Crystal; Space group; Case; Functional; Mean atomic volume [Å^3/atom]; experiment
FePt5Cu4; P4/mmm; -; r²SCAN; 14; -
AuIn₂Ni₃; P6/mmm; biaxial ε∥ = -1.6%, (0001) plane; r²SCAN; 16; -
CoZnZr; Cmcm; -0.8% axial strain in the [001] direction; MACE-MPA-0 (machine-learned potential); 15; -
N₂NbV; P-6; -; PET-MAD-S 1.6 (machine-learned potential); 10; -
W2MoGe3Si3; I4mm; -; r²SCAN; 14; -
Au₄Be₃; R3; -; r²SCAN; 14; -
B₄FeTa; P6/mmm; -; r²SCAN; 9; -
Hg₂S₇Zn₅; R3m; -; HISS; 21; -
As₂CaTi; R-3m; -; r²SCAN; 21; -
O₄TiV; P2₁; -; r2SCAN+U; 10; -
B2 YRh; Pm-3m; -; LAK; 21; volume 19.77 Å³/atom (diffraction)
Ca₃O₈Sn₂Sr; Pm; -; LDA; 13; -
Al3VO6; Cm; -; r²SCAN; 9; -
BrHTeU; R3m; -; r2SCAN+rVV10; 24; -
Ag₃CuSTe; I4₁md; -; HSE06+D3; 20; -
F₈Hg₂InTl; P-1; -; r²SCAN; 16; -
AlGaSb2O8; P2; -1% biaxial strain in the (001) plane; r2SCAN+rVV10; 10; -
CsLi₃N₄O₁₂; R32; -; r²SCAN; 12; -
CdSe₂Zn; I-42d; -; GGA-PBEsol; 25; -
C₆H₁₂Cl₂CuN₄O₄; P2₁/c; -; r2SCAN+rVV10; 10; volume 10.05 Å³/atom (100 K, diffraction)
HfO₈P₂Sn; C2/m; -; r²SCAN; 14; -
Ca3SnSe4; P4/mmm; -; MACE-MPA-0 (machine-learned potential); 27; -
CsCl-type InRh; -; biaxial ε∥ = +1.6%, (110) plane; HSE; 17; unstrained InRh (Pm-3m): volume 16.32 Å³/atom (diffraction)
GaH₆Y; R-3m; -; HSE; 9; -